Crystal  Symmetry  System  Theory  Result  measured
high-temperature barium metagermanate  -  -  r²SCAN  computed smallest direct band-gap energy Eg,dir 4.47 eV  -
KPuBr4  C2/m, no. 12  -  HSE06  computed smallest direct band-gap energy Eg,dir 3.33 eV  -
Rb2LiScF6  Fm-3m  -  HSE06  computed smallest direct band-gap energy Eg,dir 9.39 eV; computed SOC-corrected band gap 9.38 eV  -
Tl3LaY2S6  C2/m, no. 12  -  HSE06  computed smallest direct band-gap energy Eg,dir 2.62 eV; computed SOC-corrected band gap 2.17 eV; computed min. direct gap (incl. SOC) 2.45 eV  -
Tl3In3Al2S8  Cc  -  HSE06  computed smallest direct band-gap energy Eg,dir 2.42 eV  -
PaFe4P12  Im-3, no. 204  -  r²SCAN  computed smallest direct band-gap energy Eg,dir 0.22 eV; computed SOC-corrected band gap 0.12 eV  -
ThTa4O12  I4/mmm, no. 139  -  r²SCAN  computed smallest direct band-gap energy Eg,dir 2.64 eV; computed SOC-corrected band gap 2.48 eV  -
PbB5O7F3  Cmc2_1, no. 36  -  r²SCAN  computed smallest direct band-gap energy Eg,dir 6.43 eV; computed SOC-corrected band gap 5.29 eV  -
natrotantite (Na2Ta4O11)  -  -  rev-vdW-DF2  computed smallest direct band-gap energy Eg,dir 3.62 eV  smallest direct gap 4.5 eV (powder, UV-vis diffuse reflectance)
Li2PbGeS4  I-42m, no. 121  with r2SCAN cell and atomic positions  r2SCAN0  computed smallest direct band-gap energy Eg,dir 4.00 eV  -
PbSn3(SO4)4F8  P1, no. 1  -  HSE06  computed smallest direct band-gap energy Eg,dir 3.50 eV  -
antifluorite dimagnesium silicide  -  -  HSE06  computed smallest direct band-gap energy Eg,dir 2.54 eV; mass density 2.00 g cm⁻³; energy relative to competing phases -68 meV/atom  smallest direct gap 2.17 eV (roughly, at 77 K, by reflectivity), density 1.94 g/cm³ (fluorite, 293 K)
Li(NH3)2NH2  C222_1, no. 20  -  HSE06  computed smallest direct band-gap energy Eg,dir 4.48 eV; computed SOC-corrected band gap 4.19 eV  -
Sr2YFe3O8  P4/mmm, no. 123  -  HSE06  computed smallest direct band-gap energy Eg,dir 2.86 eV  -
CaGaF5  C2/c  -  HSE06  computed smallest direct band-gap energy Eg,dir 8.46 eV; computed SOC-corrected band gap 8.46 eV  -
dialuminum triselenide (Al2Se3)  Cc, no. 9  -  HSE06  computed smallest direct band-gap energy Eg,dir 2.97 eV; computed SOC-corrected band gap 2.94 eV  band gap 3.1 eV (α, monoclinic), band gap 3.1 eV
TlBiF4  P2_1/m, no. 11  -  HSE06  computed smallest direct band-gap energy Eg,dir 4.98 eV; computed SOC-corrected band gap 4.27 eV; computed min. direct gap (incl. SOC) 4.76 eV  -
ordered Cs0.25Rb0.5K0.25I  P2/m, no. 10  -  HSE06  computed smallest direct band-gap energy Eg,dir 4.89 eV; computed SOC-corrected band gap 4.55 eV; computed min. direct gap (incl. SOC) 4.55 eV  -
Al2Si2O5(OH)4  Cc, no. 9  -  HSE06  computed smallest direct band-gap energy Eg,dir 7.28 eV; computed SOC-corrected band gap 7.17 eV  -
Rb3HS  P-1, no. 2  -  HSE06  computed smallest direct band-gap energy Eg,dir 3.83 eV; computed SOC-corrected band gap 3.71 eV  -
Zr4Ni4SnGe3  P-43m  -  HSE06  computed smallest direct band-gap energy Eg,dir 0.75 eV; computed SOC-corrected band gap 0.73 eV  -
CuMg2Co3O8  R3m, no. 160  -  r2SCAN+U  computed smallest direct band-gap energy Eg,dir 0.52 eV  -
Ca2AgSbS4  Fmm2, no. 42  -  HSE06  computed smallest direct band-gap energy Eg,dir 1.49 eV; computed SOC-corrected band gap 1.42 eV; computed min. direct gap (incl. SOC) 1.42 eV  -
Mn3Ta2O8  I41/a  on the r2SCAN+U structure  GLLB-SC  computed smallest direct band-gap energy Eg,dir 4.94 eV  -
CuCoHfS4  Imma, no. 74  -  HSE06  computed smallest direct band-gap energy Eg,dir 1.13 eV; computed SOC-corrected band gap 1.10 eV; computed min. direct gap (incl. SOC) 1.12 eV  -
C2H4N5NaO6  C2/c  -  HSE06  computed smallest direct band-gap energy Eg,dir 4.27 eV; computed SOC-corrected band gap 4.27 eV  -
monoclinic copper germanium sulphide  Cc, no. 9  with r2SCAN cell and atomic positions  r2SCAN0  computed smallest direct band-gap energy Eg,dir 2.04 eV  band gap 1.59 eV (exciton photoluminescence)
CsRb2Ca2F7  I4/mmm, no. 139  -  HSE06  computed smallest direct band-gap energy Eg,dir 8.34 eV; computed SOC-corrected band gap 8.26 eV  -
Ga2TeSe2  Imm2, no. 44  -  HSE06+D3  computed smallest direct band-gap energy Eg,dir 0.65 eV; computed SOC-corrected band gap 0.48 eV; mass density 5.51 g cm⁻³; energy relative to competing phases 31 meV/atom  -
disodium sulfite (Na2SO3)  P-3, no. 147  -  HSE06+D3  computed smallest direct band-gap energy Eg,dir 6.82 eV  -
Ba3CaRuO6  R-3c, no. 167  -  HSE06  computed smallest direct band-gap energy Eg,dir 1.83 eV  -
In2SiTe  I-42d, no. 122  -  r2SCANh  computed smallest direct band-gap energy Eg,dir 1.23 eV; mass density 5.04 g cm⁻³; energy relative to competing phases 60 meV/atom  -